Reported measurements

| formula | volume of the conventional unit cell, measured |
|---|---|
| ThO2 (fluorite, Fm-3m, Z = 4, 298 K) | 175.6 Å³, or 14.63 Å³ per atom |
| C6H3N2 (C2/c, 88 atoms per cell, 293 K, diffraction) | 1001 Å³, or 11.37 Å³ per atom |
| YVSe2O8 (Aem2, 48 atoms per cell, 298 K, diffraction) | 618.6 Å³, or 12.89 Å³ per atom |
| BaTiO3 (tetragonal, P4mm, 5 atoms per cell, powder, X-ray diffraction) | 64.41 Å³, or 12.88 Å³ per atom |
| GdRh5 (P6/mmm, 6 atoms per cell, diffraction) | 99.6 Å³, or 16.60 Å³ per atom |
| MgH4Cl2O2 (C2/m, 18 atoms per cell, 298 K, diffraction) | 227.7 Å³, or 12.65 Å³ per atom |
| Ni3S2 (heazlewoodite, R32, hexagonal axes, Z = 3) | 203.8 Å³, or 13.58 Å³ per atom |
| LiCd (NaTl type, Fd-3m, Z = 8) | 299.4 Å³, or 18.71 Å³ per atom |
| Cu3As (domeykite, I-43d, 64 atoms per cell) | 890.3 Å³, or 13.91 Å³ per atom |
| GdNiSb (F-43m, Z = 4, powder) | 252.9 Å³, or 21.08 Å³ per atom |
| V5Si3 (hexagonal, P63/mcm, 16 atoms per cell, stabilized by carbon, boron or nitrogen) | 212.2 Å³, or 13.26 Å³ per atom |
| CaZn13 (D2_3, Fm-3c, Z = 8) | 1809 Å³, or 16.15 Å³ per atom |